CsCl-type RuSi (Pm-3m), -0.75% uniaxial strain along [110]; PET-OMAD-S (machine-learned potential); volume: 12.3 Å^3/atom
Tc2NbSb (No. 225); r2SCAN meta-GGA; resistivity ρ at 300 K: 29.1 micro-ohm cm
Cu6AuPt (No. 225); DFT-LDA; ΔE_f: -0.08 eV atom⁻¹
ThAsSe (No. 14); r2SCAN meta-GGA; ΔE_f: -1.64 eV atom⁻¹
K2UO4 (I4/mmm); r2SCAN+rVV10; ΔE_f: -2.87 eV atom⁻¹ [lab value: formation enthalpy -1921 kJ/mol, or -2.845 eV/atom (298.15 K, National Bureau of Standards evaluation of thermochemical measurements)]
Tl2NaKTe4 (No. 97); r2SCAN+rVV10; ΔE_f: -0.58 eV atom⁻¹
GaAs, at 4 GPa; PET-OMat-S+D3(BJ) (machine-learned potential); volume: 21.8 Å^3/atom [lab value: GaAs (F-43m) at ambient pressure: volume 22.59 Å³/atom (diffraction)]
ScBe2F7 (No. 205); PBE0; volume: 14.8 Å^3/atom
matlockite-type BaFCl, at 1.5 GPa; GGA-PBEsol; single-crystal elastic constant C33: 77.26 GPa; single-crystal elastic constant C44: 21.28 GPa; Poisson's ratio (Voigt–Reuss–Hill average): 0.325; polycrystalline P-wave velocity: 4.192 km s⁻¹; transverse wave speed c_T in a polycrystalline solid: 2.136 km s⁻¹; Debye temperature derived from elastic moduli: 254.0 K [lab value: BaFCl (P4/nmm) at ambient pressure: C33 65.6 GPa (sound velocities), C44 20.4 GPa (sound velocities)]
Ba2CoInO5 (Imma); PET-OMat, harmonic, on a structure that the potential relaxed and DFT didn't; lowest zone-center optical phonon frequency (MLIP, imaginary shown as negative): 46 cm^-1; highest zone-centre mode wavenumber from an ML force field neglecting LO/TO splitting: 665 cm^-1; MLIP-predicted frequency of the softest cell-doubling mode (negative for an unstable mode): 35 cm^-1; largest imaginary phonon frequency from a machine-learning potential (given as negative, 0 if none): 0 cm^-1; highest phonon frequency from a machine-learned interatomic potential: 683 cm^-1; MLIP-predicted mean phonon wavenumber: 247 cm^-1
BeUSi (No. 194); r2SCAN meta-GGA; maximum atomic magnetic moment μ_max: 2.19 Bohr magnetons; μ_0M: 0.00 T; magnitude of the spin polarisation P at the Fermi energy: 0.0 %; magnetic energy difference ΔE = E_other − E_FM (lowest-energy other order): -56 meV per magnetic atom
TiZrMo2N4 (No. 99); WC; near-Fermi-level density of states (DOS, window half-width ≈ 0.2 eV): 0.628 states/eV per atom
T2-Al2MgC2, +2% [11-20] uniaxial strain; PET-OMat-S (machine-learned potential); strain energy: 2.969 meV atom⁻¹; axial stress under uniaxial loading (tensile positive): 4.256 GPa
Ti3ZrC4 (No. 221); WC; near-Fermi-level density of states (DOS, window half-width ≈ 0.4 eV): 0.166 states/eV per atom
GaIn2N3 (No. 164), with the lattice vectors of Sc2GaN3; DFT-LDA; conduction-band effective mass: 0.24 m₀
Ba2MgB2O6 (No. 166); HSE06 hybrid DFT; computed direct band gap: 6.55 eV; crystallographic density D_x: 5.03 g cm⁻³; decomposition energy (negative if stable): -14 meV atom⁻¹
RbO (Immm), (100) surface, 10.4 Å film; HSE06@PBE; computed minimum direct band gap: 2.442 eV
CuRhO5As (No. 15); r2SCAN meta-GGA; maximum altermagnetic spin splitting: 0.25 eV; average altermagnetic spin splitting: 0.039 eV; energy of the lowest non-altermagnetic order relative to the lowest altermagnetic order: 1.4 meV per magnetic atom
TiN, +2% (110) biaxial strain; PET-OMAD-S (machine-learned potential); frequency of the lowest Γ-point optical mode (negative values denote imaginary frequencies): 475.1 cm^-1
Be4ON2 (Fd-3m); r2SCAN meta-GGA; TD-DFT optical penetration depth δ_p at λ = 30.4 nm: 23.5 nm; TD-DFT optical penetration depth δ_p at λ = 58.4 nm: 6.6 nm; 30.4 nm reflectivity calculated with time-dependent DFT: 1.47 %; 58.4 nm reflectivity calculated with time-dependent DFT: 29.1 %
AgCsF3 (No. 140); r2SCAN+rVV10; crystallographic density D_x: 5.69 g cm⁻³; decomposition energy (negative if stable): -41 meV atom⁻¹
NiLuP (No. 216); r2SCAN meta-GGA; volume: 16.5 Å^3/atom
ThOF2 (P63/mmc); r2SCAN meta-GGA; volume: 13.0 Å^3/atom
rock salt NbC (No. 225), at 1.5 GPa; GGA-PBEsol; near-Fermi-level density of states (DOS, window half-width ≈ 0.2 eV): 0.359 states/eV per atom; average band velocity magnitude at E_F: 8.222 10⁵ m/s; orientationally averaged unscreened plasma frequency: 7.612 eV; product of resistivity and electron mean free path, averaged over directions: 7.042 10⁻¹⁶ Ω m²
Al2InScN4 (No. 99); GGA-PBE (remark: doubtful: it includes the strain energy of another functional's geometry); ΔE_f: -0.86 eV atom⁻¹
ScNi2Ga (P63/mmc); GGA-PBE; magnetic moment: 0.00 μ_B/atom
wurtzite MgSe (No. 186); GW (G0W0@PBEsol); computed minimum direct band gap: 4.098 eV [lab value: MgSe (zinc blende, F-43m): band gap 4.05 eV (300 K)]
MnHf(BO3)2 (C2); r2SCAN+U; crystallographic density D_x: 5.63 g cm⁻³; decomposition energy (negative if stable): 38 meV atom⁻¹
OsNi2W2Si (No. 63); r2SCAN meta-GGA; shear modulus μ: 144 GPa; modulus of elasticity: 374 GPa
Mn2SeTe (11-20) surface (No. 160), thickness t = 8.5 Å; r2SCAN meta-GGA (remark: not the ground state); surface electron affinity χ: 4.42 eV
Co2LuSi2 (No. 139); GGA-PBEsol; computed E_gap: 0.00 eV
SnGeSiN4 (No. 11); PET-MAD-S 1.6 (machine-learned potential); ΔE_f: -0.37 eV atom⁻¹